DFT results

AFQMC gives wurtzite aluminum antimonide an E_coh of 3.490 eV atom⁻¹. In experiments on AlSb (ZnS type, F-43m), the cohesive energy is 160 kcal/mol (atomization enthalpy at 298 K, thermochemical cycle).
r²SCAN+rVV10 gives cesium thiocyanate [No. 62] a bulk modulus of 16 GPa. As measured, CsSCN (Pnma) has a bulk modulus of 13.2 GPa (adiabatic).
r2SCAN meta-GGA gives YMg₅Ni [No. 63] a nearest-neighbour bond length d(Mg–Ni) of 2.67 Å, a nearest-neighbour bond length d(Y–Ni) of 2.92 Å and a first-neighbor distance r(Mg–Mg) of 3.00 Å.
r2SCAN meta-GGA predicts that Sr2PdAu3Ge4 [P-4m2] has a principal EFG component Vzz at the Sr site of 1.31 ×10²¹ V/m², a ηQ(Sr) of 0.13, a Sr quadrupolar coupling magnitude of 9.65 MHz, a highest Sr NQR frequency of 1.61 MHz, a principal EFG component Vzz at the Pd site of 2.70 ×10²¹ V/m² and a ηQ(Pd) of 0.00.
MACE-MPA-0 (machine-learned potential) gives B2 CoZr [Pm-3m] (remark: not the ground state) a volume of 16 Å³/atom. Experiment gives it a volume of 16.29 Å³/atom (diffraction).
r²SCAN+rVV10 predicts that Bi₂OS₂ [No. 129] has an electron band mass of 0.25 m0.
PBEsol+DMFT at 600 K with a fixed double counting gives Fe₅CoGa₂ [No. 115] (double counting: fixed, bands: pbesol, kelvin: 600) a share of the density of states projected onto magnetic ions at the poorer gap edge in dynamical mean-field theory (0 if there is no gap or a wide band sets it) of 0.00 % and a DMFT lasting moment m averaged over the Fe sites of 1.71 μB.
r2SCAN meta-GGA predicts that Ta₅B₆ [No. 65] has a real part of the dielectric function at 633 nm of -2.0 and an absorptive part ε2 of the complex permittivity for 633 nm light of 21.
r2SCAN meta-GGA predicts that Y₄In₃ [No. 148] has a theoretical energy band gap of 0.0 eV.
r2SCAN meta-GGA predicts that Y₈AgGe₅ [No. 82] has a mean Y Bader volume of 17.3 Å³, a mean Ag Bader volume of 34.5 Å³ and a mean Ge Bader volume of 35.1 Å³.
r2SCAN meta-GGA predicts that Ir-193 Mossbauer data on Hf₂NiIr₃Si₄ [No. 115] has an average Mössbauer isomer shift (IS) referenced to iridium metal of 0.89 mm/s.
r²SCAN+rVV10 gives La₂Ni₂I [No. 187] a DOS(EF) (with SOC) of 0.87 per eV per atom.
r2SCAN meta-GGA gives Ca2CrH6 [Fm-3m] a theoretical insulating-spin bandgap of 2.16 eV.
r2SCAN meta-GGA gives Mg₅PdZn₂ [No. 140] a R(450 nm) of 79 %, a R(550 nm) of 84 %, a R(633 nm) of 86 % and a R(650 nm) of 86 %.
a learned potential, Reuss's bound at 300 K, on a structure that the potential relaxed and DFT didn't predicts that Cu₁₀Sn₃ [No. 176] has a Reuss bulk modulus at room temperature from a machine-learning interatomic potential of 114.8 GPa.
HSE06 hybrid DFT gives C₄H₄N₂O₂ [No. 61] a theoretical smallest direct gap of 6.25 eV and a theoretical energy gap including spin-orbit interaction of 6.25 eV.
r2SCAN meta-GGA predicts that Li2BaCu2P2 [R-3m] has a DOS at the Fermi level of 0.15 per eV per atom.
r2SCAN meta-GGA predicts that barium calcium tungstate [No. 87] has an energy separation between the two highest valence bands of 0.00 eV.
r2SCAN meta-GGA gives Ba₃Si₃ON₅Cl [No. 9] a mean Bader charge on barium atoms of 1.51 e, a mean Bader charge on silicon atoms of 3.19 e, a mean Bader charge on oxygen atoms of -1.70 e, a mean Bader charge on nitrogen atoms of -2.32 e and a mean Bader charge on chlorine atoms of -0.80 e.
r²SCAN+rVV10 gives ZnB4N4 [P-6m2] a net magnetization of 0.0 μ_B/atom.
r²SCAN shifted to the HSE06 gap gives Rb₂Pd₃HfS₆ [No. 69] a refractive index in the long-wavelength limit of 2.50, an optical dielectric constant of 6.25, a n at 589 nm of 2.77, an optical birefringence (λ → ∞) of 0.196, a birefringence Δn at 589 nm of 0.320 and a photon energy hν at the 1 per micron onset of direct absorption of 2.71 eV.
r²SCAN+rVV10 predicts that Rb₂OsO₃ [No. 176] has a net magnetization of 0.0 μ_B/atom.
r²SCAN+U gives tetrahedral lithium iron(III) oxide a mean Li Bader volume of 3.0 Å³, a mean Fe Bader volume of 9.4 Å³ and a mean O Bader volume of 15.8 Å³.
r²SCAN+rVV10 gives K₃Se₂S [No. 189] an enthalpy of formation of -1.1 eV atom⁻¹.
GGA-PBEsol predicts that Rh3AgCu2Al2 [Pmmm] has a minimum optical phonon frequency ω_min at the Γ point (imaginary modes negative) of 82.29 1/cm.
r²SCAN+rVV10 gives Ba₄Se₂BrCl [No. 10] a mean Bader charge on barium atoms of 1.27 e, a mean Bader charge on selenium atoms of -1.57 e, a mean Bader charge on bromine atoms of -0.97 e and a mean Bader charge on chlorine atoms of -0.97 e.
MS-B86bl predicts that the (110) surface of Pt2Pd [I4/mmm] (5.9 Å film) has a work function of 5.3 eV.
r2SCAN meta-GGA predicts that NiAuF [No. 31] (at a temperature of 300 K) has a median heat-carrier MFP of 6.3 nm, a median vg (heat carriers) of 1.5 km/s and a median relaxation time of heat-carrying phonons of 4.6 ps.
r2SCAN meta-GGA predicts that Ti₃PdC₂ [No. 194] has a shear modulus G of 78.7 GPa, a Young's modulus E of 209 GPa, a Poisson's ratio ν of 0.32, a ρ of 6.24 g/cm^3, a bulk modulus B of 197 GPa and a universal anisotropy index (5G_V/GR + KV/KR − 6) of 0.87.
r²SCAN+rVV10 gives Ba₂MnS₄ [No. 139] a volume-specific absorption cross-section σ_abs/V of a small sphere in H₂O (400–700 nm) of 18 μm²/μm³ and a volume-specific absorption cross-section σ_abs/V of a small sphere in H₂O (700–1350 nm) of 9.5 μm²/μm³.
r²SCAN + spin-orbit coupling gives WMnCo₂ [No. 123] a Mn orbital moment for magnetization along the c axis of 0.019 μB, a Co orbital moment for magnetization along the c axis of 0.082 μB and a Co orbital moment for magnetization along the a axis of 0.072 μB.
r2SCAN meta-GGA predicts that Cs2Au3Zn3 [R-3m] has an enthalpy of formation of -0.3 eV atom⁻¹.